DFT results

We ran r2SCAN+rVV10 on Co6 Mo1 Nb1 (P4/mmm, tetragonal) and found that its calculated energy band gap is 0.00 eV. We ran DFT-HSE06 on HgS (P3121) and found that its calculated energy band gap is 2.86 eV. Experiment gives it a band gap of 2.1 eV (red HgS). We ran DFT-r2SCAN on KVO(SO4)2 (P212121) and found that its calculated energy band gap is 1.95 eV. When Na2Sr2(O2)3 (I213) is calculated with DFT-HSE06, the calculated energy band gap is 5.12 eV. When C8H8HgN4S2 (Fdd2, orthorhombic) is calculated with r2SCAN+rVV10, the calculated energy band gap is 2.83 eV. We ran HISS on La1 Nb1 O4 (I4_1/amd, tetragonal) and found that its calculated energy band gap is 6.65 eV. As measured, La1 Nb1 O4 (monoclinic fergusonite, C2/c) has a band gap of 4.35 eV (powder, UV-vis diffuse reflectance). We ran DFT-r2SCAN on a (101) slab of Al1 Fe2 Ti3 (P4/mmm, tetragonal) (11.1 Å slab) and found that its calculated energy band gap is 0.00 eV. When C5H6N2O2 (Ibam, orthorhombic) is calculated with DFT-HSE06, the calculated energy band gap is 4.46 eV. We ran HSE03 on Rh3 Zn2 Zr1 (P-3m1, trigonal) and found that its calculated energy band gap is 0.00 eV. When Au2 O4 Pb1 (I4_1/a, tetragonal) is calculated with G0W0 with spin-orbit coupling, the calculated energy band gap is 1.66 eV. When Zn2SnSe4 (I-4) is calculated with r2SCAN+rVV10, the calculated energy band gap is 1.25 eV. We ran DFT-r2SCAN on Tm4Rh7Ge6 (Im-3m) (remark: 4f levels left out) and found that its calculated energy band gap is 0.00 eV. When C20H24N8O6S6 (P-1, triclinic) is calculated with r2SCAN+rVV10, the calculated energy band gap is 0.36 eV. When MoW5Ir4Ni2 (Cm) (-2.4% biaxial strain in the (001) plane) is calculated with DFT-r2SCAN, the calculated energy band gap is 0.00 eV. We ran GW (G0W0@HSE06) on Ca1 Ge1 Li2 Se4 (I-42m, tetragonal) (in the Li2PbGeSe4 lattice) and found that its calculated energy band gap is 2.81 eV. When Ge1 O8 Zr3 (I-42m, tetragonal) (uniaxial strain ε = -1.6% along [001]) is calculated with DFT-HSE06, the calculated energy band gap is 5.71 eV. When Au1 Cs2 Cu1 Se2 (C2/m, monoclinic) is calculated with DD-r2SCANH, the calculated energy band gap is 3.25 eV. We ran DFT-r2SCAN on Al2 Au4 Sc3 (C2/m, monoclinic) and found that its calculated energy band gap is 0.00 eV. We ran DFT-HSE06 on Os1 S1 Sb1 (P2_1/c, monoclinic) and found that its calculated energy band gap is 1.92 eV. When it is measured, the band gap is 1.2 eV (thermal gap, from data above 700 K, resistivity vs temperature). When Am1 Ce5 P6 (C2/m, monoclinic) is calculated with DFT-HSE06, the calculated energy band gap is 0.00 eV. When delafossite CuFeO2 (R-3m, rhombohedral) is calculated with DFT-r2SCAN, the calculated energy band gap is 0.64 eV. Measurements on it find a band gap of 1.5 eV (delafossite). When P2 Pd2 Sr1 (I4/mmm, tetragonal) is calculated with DFT-HSE06, the calculated energy band gap is 0.00 eV. Measurements on it find a band gap of 0 eV (ThCr2Si2 type, a metal, no gap). We ran DFT-r2SCAN on a (110) slab of Ca1 Y8 (I4/mmm, tetragonal) (22.6 Å slab) and found that its calculated energy band gap is 0.00 eV. When O14 Sn1 Ti3 Y4 (R-3m, rhombohedral) is calculated with GW (G0W0@r2SCAN), the calculated energy band gap is 5.11 eV. We ran DFT-r2SCAN on Cu2 Fe1 Zn8 (C2/m, monoclinic) and found that its calculated energy band gap is 0.00 eV. We ran DFT-HSE06 on Fe4 O13 Sb5 (P-1, triclinic) (remark: not the ground state; doubtful: the result may owe much to the strain of another method's geometry) and found that its calculated energy band gap is 0.92 eV. When Ge1 Si1 Ta2 Zr2 (Imma, orthorhombic) (biaxially strained by -1% in the (001) plane) is calculated with DFT-PBEsol, the calculated energy band gap is 0.00 eV. We ran DFT-HSE06 on Al1 Cr1 Ru1 Zr1 (F-43m, cubic) and found that its calculated energy band gap is 0.67 eV. When Ga5 In1 P1 Sb5 (P3m1, trigonal) is calculated with SCAN, the calculated energy band gap is 0.00 eV. When the (110) surface of Hf2Au3 (I4/mmm) (9.8 Å film) is calculated with DFT-HSE06, the calculated energy band gap is 0.00 eV. We ran DFT-PBEsol on SnPb3Te4 (Pm-3m) and found that its calculated energy band gap is 0.00 eV. We ran DFT-r2SCAN on orthorhombic perovskite NaSbO3 and found that its calculated energy band gap is 2.12 eV. As measured, NaSbO3 (ilmenite, R-3) has a band gap of 3.6 eV.